First-principles data

When manganese cobalt boride (MnCoB) in Pmma is calculated with r2SCAN + SOC, the magnetic polarization J (spin only) is 1.65 T. We ran r2SCAN + SOC on nickel rhodium sulfide (Ni3RhS6) in R3 and found that its magnetic polarization J (spin only) is 0.22 T. When calcium cobalt phosphide (CaCo2P2) in I4/mmm is calculated with r2SCAN + SOC, the magnetic polarization J (spin only) is 0.23 T. When intermetallic Ni2Pd in I4/mmm is calculated with r2SCAN + SOC, the magnetic polarization J (spin only) is 0.60 T. We ran r2SCAN + SOC on intermetallic Ni2Pd4Zn in C2/m and found that its magnetic polarization J (spin only) is 0.28 T. We ran r2SCAN + SOC on intermetallic HfTiFe in Imma and found that its magnetic polarization J (spin only) is 0.05 T. Experiment gives CoNi (alloy, Fm-3m) a saturation moment per atom of 1.235 μB (magnetic induction). When intermetallic CoNi in I41/amd is calculated with r2SCAN + SOC, the magnetic polarization J (spin only) is 1.40 T. We ran r2SCAN + SOC on intermetallic WMnIr2 in P4/mmm and found that its magnetic polarization J (spin only) is 0.33 T. We ran r2SCAN + SOC on Co5Pd in C2/m and found that its magnetic polarization J (spin only) is 1.64 T. We ran r2SCAN + SOC on CoRh6Pt2 in C2/m and found that its magnetic polarization J (spin only) is 0.44 T. When VNi14Pt in P4/mmm is calculated with r2SCAN + SOC, the magnetic polarization J (spin only) is 0.46 T. When intermetallic VNi5Pd2 in Pbam is calculated with r2SCAN + SOC, the magnetic polarization J (spin only) is 0.22 T. When intermetallic V3CrMn2 in P4/mmm is calculated with r2SCAN + SOC, the magnetic polarization J (spin only) is 0.12 T. When CrMn2Fe in P4/mmm is calculated with r2SCAN + SOC, the magnetic polarization J (spin only) is 0.94 T. We ran r2SCAN + SOC on FeNi15Ge4 in P4/mmm and found that its magnetic polarization J (spin only) is 0.36 T. We ran r2SCAN + SOC on chromium zirconium selenide (Cr2ZrSe4) in C2/m and found that its magnetic polarization J (spin only) is 0.59 T.